First-principles data

Compound & Space group & Functional & Compression modulus [GPa] & expt. \\
\hline
Li2SnF6 & P-31m & r2SCAN meta-GGA & 67 & - \\
Ta8PdPt & P-1 & EAM (force field) & 184 & - \\
NiPd4 & I4/mmm & r2SCAN meta-GGA & 187 & - \\
triclinic O₁₆Pb₂Se₇ & P1 & DFT (PBEsol) & 13 & - \\
monoclinic C₄H₅DyN₂O₇S & P2₁/c & r2SCAN+rVV10 & 43 & - \\
Ca2Ge7O16 & P-4b2 & r2SCAN meta-GGA & 124 & - \\
triclinic Al₁₀F₃₆MgNiTl₂ & P1̄ & r2SCAN meta-GGA & 55 & - \\
tetragonal CoGa₂SrZn & P4/mmm & r2SCAN meta-GGA & 73 & - \\
tetragonal AsCd₄CsP₂ & P4/mmm & SG4 & 32 & - \\
rhombohedral Rh₅Ru₄ & R3̄m & r2SCAN meta-GGA & 306 & - \\
cubic F₆LaRh & Fm3̄m & r2SCAN meta-GGA & 84 & - \\
orthorhombic SmZn₂ & Imma & r2SCAN meta-GGA & 63 & - \\
CaCoP & P4/nmm & r2SCAN+rVV10 & 40 & - \\
monoclinic Hf₂S₃ & C2/m & r2SCAN meta-GGA & 91 & - \\
monoclinic Se₃Sn & P2₁/m & r2SCAN+rVV10 & 21 & - \\
rhombohedral Co₈CuZr₃ & R3m & r2SCAN meta-GGA & 164 & - \\
monoclinic As₄Si₂Sr₃ & C2/c & r2SCAN+rVV10 & 48 & - \\
orthorhombic Cd₂CuTi₆ & Fmmm & DFT (PBEsol) & 109 & - \\
LiAlO2 & I-42d & r2SCAN meta-GGA & 103 & - \\
Be4Si2O7(OH)2 & Cmc21 & r2SCANh, Reuss's bound, as under hydrostatic pressure & 74 & bulk modulus = 70 GPa (bertrandite, single crystal, isothermal, static compression) \\
Sc3Co7B2 & R-3m & r2SCAN meta-GGA & 163 & - \\
tetragonal Au₄BiInSb₂ & I4/mmm & r2SCAN meta-GGA & 84 & - \\
CsCl-type MgY & - & r2SCAN meta-GGA & 44 & bulk modulus = 42 GPa (Voigt average from measured stiffnesses) \\
tetragonal Cu₄Se₅Te & I4/m & SevenNet-l3i5 (machine-learned potential) & 78 & - \\
NbMn2Ga5 & I4/mmm & r2SCAN meta-GGA & 111 & - \\
LaRh2As & Cmcm & r2SCAN meta-GGA & 137 & - \\
monoclinic MnPSe₄ & C2/m & r2SCAN+rVV10 & 39 & - \\
MnPS & Pmn21 & r2SCAN meta-GGA & 62 & - \\
tetragonal Al₂PtRu & P4/mmm & r2SCAN meta-GGA & 217 & - \\
YPt2In7 & I4/mmm & r2SCAN meta-GGA & 85 & - \\
cubic barium disilicide & - & DFT (PBEsol) & 58 & BaSi2 (Pnma): bulk modulus = 27.9 GPa \\
orthorhombic Au₃Ca₂Ge & Pmm2 & r2SCAN meta-GGA & 67 & - \\